Crystal & Space group & Case & Theory & Remark & Result & observed \\
\hline
Al$_{2}$NP & P3m1 & -2.25% biaxial strain in the (10-10) plane & LDA & - & minimum optical phonon frequency ω$_{min}$ at the Γ point (imaginary modes negative) 143.0 cm⁻¹ & - \\
BS & Pnnm & - & HSE06 & - & calculated min. direct gap 3.18 eV & - \\
Ruddlesden-Popper Ba2PbO4 & I4/mmm & - & a calculation of effective masses (r2SCAN on HSE06's structure, without spin-orbit coupling) & - & average hole effective mass (r2SCAN) 1.96 m_e; electron density-of-states effective mass 0.47 m_e; electron effective mass in the lightest direction 0.44 m_e; electron effective mass in the heaviest direction 0.50 m_e; splitting between the lowest and next conduction bands at the conduction band minimum 2.99 eV; hole density-of-states effective mass 6.96 m_e & - \\
RaAg3(PO4)2 & C2/m & - & r2SCAN & - & crystal density 6.28 g/cm^3; energy relative to competing phases 49 meV atom⁻¹; cohesive energy E$_{c}$ 4.65 eV/atom & - \\
Rb$_{9}$V$_{2}$P$_{4}$F$_{5}$ & Cmme & - & r2SCAN & - & formation energy per atom -1.71 eV/atom & - \\
Ca$_{4}$Ga$_{3}$Te & Cmcm & - & r2SCAN & - & formation energy per atom -0.85 eV/atom & - \\
wurtzite SiC & - & +4.5% biaxial strain in the (10-10) plane & PBE & - & calculated minimum direct band gap 3.762 eV & unstrained SiC (3C, F-43m): smallest direct gap = 6.0 eV (298 K) \\
Ag$_{2}$AuIn$_{5}$Bi & I$\bar{4}$m2 & - & PBEsol & - & PBEsol orientation-averaged coefficient of linear thermal expansion α at 300 K in the full quasiharmonic approximation 20.9 ppm/°C; PBEsol share of the thermal expansion from γ > 0 modes offset by γ < 0 modes at 300 K 0.0 % & - \\
BiSbTe3 & R3m & sheet, 3 layers & PBE+D3(BJ) & - & cleavage energy E$_{cl}$ 0.47 J m-2 & - \\
NaFeAs & P4/nmm & - & r2SCAN & - & largest atomic magnetic moment 2.96 μ_B; spontaneous magnetization 0.00 T & ordered moment = 0.28 μB (powder, for Fe, 23Na NMR lineshape at low temperature) \\
Y2Ni6Zn11 & R-3m & - & r2SCAN & - & crystal density 7.75 g/cm^3; cohesive energy E$_{c}$ 3.03 eV/atom; density of states at the Fermi level 0.57 per eV per atom & - \\
Cs$_{2}$CuAuF$_{8}$ & Immm & - & r2SCAN & - & crystal density 5.24 g/cm^3; cohesive energy E$_{c}$ 3.37 eV/atom & - \\
BaV$_{2}$H$_{5}$O & I4$_{1}$md & - & r2SCAN & - & largest atomic magnetic moment 1.48 μ_B; spontaneous magnetization 0.00 T; ferromagnetic stabilization energy relative to the lowest competing magnetic order -88.5 meV per magnetic atom & - \\
TlSe & I4/mcm & - & HSE06+D3 & - & mean atomic volume 26.9 Å³ per atom & volume = 28.02 Å³/atom (diffraction) \\
CuPt-type InGaP$_{2}$ & - & - & r2SCAN & - & CBM effective mass 0.11 m_e & InGaP2 (partially ordered, R3m): electron mass = 0.08 m_e (film, from linear shift of interface free-electron to acceptor line in GaAs/InGaP2 heterostructure, magneto-photoluminescence) \\
InTe & P6$_{3}$/mmc & 2D form, 3 layers & r2SCAN+D3(BJ) & - & cleavage energy E$_{cl}$ 0.24 J m-2 & - \\
Cs$_{5}$Co$_{3}$O$_{8}$ & C2 & - & r2SCAN+U & the magnetic order is undecided & magnetization M 0.38 μB per atom & - \\
HfOSe & P213 & - & r2SCAN & - & magnetization M 0.00 μB per atom & - \\
U$_{2}$IrC$_{2}$ & I4/mmm & - & PBE & - & crystal density 15.22 g/cm^3; energy relative to competing phases -52 meV atom⁻¹; cohesive energy E$_{c}$ 7.46 eV/atom; density of states at the Fermi level 1.63 per eV per atom & - \\
cubic perovskite CsCaF$_{3}$ & Pm$\bar{3}$m & - & r2SCAN & - & crystal density 4.14 g/cm^3; energy relative to competing phases -22 meV atom⁻¹; cohesive energy E$_{c}$ 4.82 eV/atom & - \\
thortveitite-type Y$_{2}$Si$_{2}$O$_{7}$ & - & - & r2SCAN & - & mean atomic volume 13.0 Å³ per atom & volume = 12.92 Å³/atom (280 K, diffraction) \\
ScBC & Pmmm & - & r2SCAN & - & crystal density 4.17 g/cm^3; cohesive energy E$_{c}$ 6.53 eV/atom; density of states at the Fermi level 0.11 per eV per atom & - \\
VCoB$_{2}$ & Pnma & - & r2SCAN & - & crystal density 6.43 g/cm^3; energy relative to competing phases 109 meV atom⁻¹; cohesive energy E$_{c}$ 5.94 eV/atom; density of states at the Fermi level 0.59 per eV per atom & - \\
LiNi$_{4}$O$_{5}$ & C2/m & - & r2SCAN+U & - & formation energy per atom -1.33 eV/atom & - \\
Be$_{3}$MnN$_{3}$ & C222$_{1}$ & - & r2SCAN & - & calculated min. direct gap 0.55 eV & - \\
CaCO$_{3}$ & P2$_{1}$2$_{1}$2$_{1}$ & - & PBE & - & crystal density 2.61 g/cm^3; energy relative to competing phases 13 meV atom⁻¹; cohesive energy E$_{c}$ 6.09 eV/atom & CaCO3 (R-3c): cohesive energy = 2850 kJ/mol (standard enthalpy of atomization); CaCO3 (phase not stated): density = 2700 kg/m³, or 2.7 g/cm³ (biological mineral) \\
fluorite CdF2 & Fm-3m & - & PET-OMAD-S (machine-learned potential) & - & longitudinal wave velocity of the polycrystalline aggregate 4.748 km s⁻¹; aggregate shear-wave velocity V$_{S}$ 2.111 km s⁻¹; Debye temperature from elastic constants 301.2 K & longitudinal speed of sound = 4.829 km/s (fluorite, 295 K, Hill average of single-crystal constants, ultrasonic pulse), transverse speed of sound = 2.274 km/s (fluorite, 295 K, Hill average of single-crystal constants, ultrasonic pulse), Debye temperature = 328 K \\
Th2PtC2 & I4/mmm & - & r2SCAN & - & magnetization M 0.00 μB per atom & - \\
SrCuN & Cmcm & - & r2SCAN & - & crystal density 4.73 g/cm^3; energy relative to competing phases 42 meV atom⁻¹; cohesive energy E$_{c}$ 4.00 eV/atom & - \\
Y2Te2Se & - & sheet, two layers, turned 180°, Te over Te & PBE+D3(BJ) & - & calculated minimum direct band gap 1.318 eV & - \\
(100) Ga$_{4}$AlAs$_{5}$ surface & I$\bar{4}$ & 13.5 Å film & PBEsol & - & average nearest-neighbor distance 2.477 Å; vertical distance between the film's topmost and bottommost nuclei 13.49 Å; shortest interatomic contact 2.435 Å & - \\
U$_{3}$Si$_{2}$C & P4/mbm & - & r2SCAN & - & formation energy per atom -0.35 eV/atom & - \\